First-principles data

Sr2Nb2O7 (Cmcm) by r2SCAN -> mean Bader charge on strontium atoms 1.66 e, mean Bader charge on niobium atoms 2.86 e, mean Bader charge on oxygen atoms -1.29 e
Ti3PN2 (P6_3/mmc) by r2SCAN -> hyperbolic spectral bandwidth Δ(ħω) 0.00 eV, average interband ε₂ between 800 and 2500 nm 53
FeAsS (P2_1/c) by r2SCAN -> elastic constant C11 335 GPa, elastic constant C12 55.1 GPa, elastic constant C13 62.0 GPa, elastic constant C22 377 GPa, elastic constant C23 44.6 GPa, elastic constant C33 339 GPa
SrFe2(SO3)4 (P2/m), at 600 K by r²SCAN+U -> phononic part of the thermal conductivity for heat flow along the crystallographic a axis 1.5 W/m-K, κ_L along b 2.4 W/m-K, lattice thermal conductivity along [001] 1.4 W/m-K
Cs3SrAg2(SCN)7 (I-42m) by r2SCAN -> E_f -0.3 eV/atom
MgCo2P2 (I4/mmm) by r2SCAN -> incompressibility 155 GPa
VAu4 (I4/mmm) by MACE-MPA-0 (machine-learned potential) -> E_f 0.0 eV/atom
Ta2NbN3 (Amm2) by PBEsol -> density of states N(E) averaged over approximately E_F ± 0.4 eV 0.111 states/eV per atom
thortveitite-type Sc2Si2O7, H(i) center by HSE06 -> E(+/-) - E_VBM 4.62 eV, E_CBM - E(+/-) 1.77 eV
ilmenite-type MnGeO3 by r²SCAN+U shifted to the HSE06 gap -> refractive index for 589 nm light polarised normal to the c axis 1.97, real part of the refractive index for E ∥ c at 589 nm 1.95 [experiment: MnGeO3 (orthopyroxene (enstatite type), Pbca): refractive index 1.834 (single crystal, at 589 nm, greatest principal value), refractive index 1.826 (single crystal, at 589 nm, least principal value)]
CsKSe (P4/nmm), on the lattice of CsTlSe by AM05 -> E_onset (α = 10 μm⁻¹) 3.189 eV, power reflection coefficient at 589 nm 15.08 %, real refractive index (589 nm) 2.270, extinction coefficient at 589 nm 0.002, real refractive index (193 nm) 1.077, extinction coefficient at 193 nm 0.912
fcc Rh by r2SCAN -> shear modulus μ 162 GPa, Young modulus 407 GPa [experiment: shear modulus 147.1 GPa (fcc), Young's modulus 372 GPa (298 K)]
InTe (P6_3/mmc) by r²SCAN+rVV10 -> ΔE_hull 0.0 meV/atom, cohesive energy per atom 3.01 eV/atom, density 5.60 g/cc, ΔE_f with SOC -0.434 eV/atom [experiment: InTe (I4/mcm): density 6.29 g/cm³ (298 K), formation enthalpy -17.2 kcal/mol (298 K)]
RbCeCdS3 (Cmcm) by r²SCAN+rVV10 shifted to the HSE06 gap -> zero-frequency electronic refractive index 2.01, ε_∞ 4.04, real refractive index (589 nm) 2.06, birefringence in the long-wavelength limit 0.096, birefringence at a wavelength of 589 nm 0.107, Abbe value 29
Ca2AgIn (P4/mmm) by PBEsol -> atomic volume 26 Å³/atom
WPt2 (Cmcm) by r2SCAN -> electric field gradient V_zz at W 11.0 ×10²¹ V/m², W quadrupolar asymmetry parameter η_Q 0.94
C4H4CdN10 (Pbcn), at 300 K by r²SCAN+rVV10 -> frequency at 50% cumulative lattice thermal conductivity 44 1/cm
C28H32CdO9 (C2), at 1.5 GPa by r²SCAN+D3(BJ) -> atomic volume 8 Å³/atom [experiment: C28H32CdO9 (C2) at ambient pressure: volume 9.73 Å³/atom (295 K, diffraction)]
4H-PbI2 by r²SCAN+rVV10 -> max. phonon frequency 127 1/cm, phonon band centre 65 1/cm, Debye temperature Θ_D based on the mean phonon frequency ⟨ω⟩ 125 K, width of the widest forbidden frequency range between phonon bands 9 1/cm, ZPE 12.1 meV/atom, constant-volume specific heat capacity at 298 K 0.161 J/g·K [experiment: PbI2 (CdI2 type, P-3m1): Debye temperature 99.4 K (298 K, from elastic constants, Hill average of single-crystal elastic constants, Brillouin scattering)]
YCmSe3 (Cmcm) by r²SCAN+rVV10 -> separation of the two highest valence bands in the VBM spin channel 0.21 eV
Pmmn Cu3Al(100) on P21/m TiS3(001) by r²SCAN+rVV10 (remark: this method failed a lab check: work of separation) -> work of separation (WoS) 0.79 J/m²
Rb2SiSe2S (C2/m) by HSE06 -> theoretical smallest direct band-gap energy E_g,dir 3.47 eV, theoretical energy gap including spin-orbit interaction 3.46 eV
Y3Pd2Al7 (R-3m) by PET-MAD-S 1.6 (machine-learned potential) -> elastic stiffness constant C44 63.81 GPa, Hill-averaged Poisson ratio 0.212
Ca2Mg6Ge3 (P-62m) by r2SCAN -> elastic constant C11 85.5 GPa, elastic constant C12 33.0 GPa, elastic constant C13 16.9 GPa, elastic constant C33 100 GPa, elastic constant C44 18.3 GPa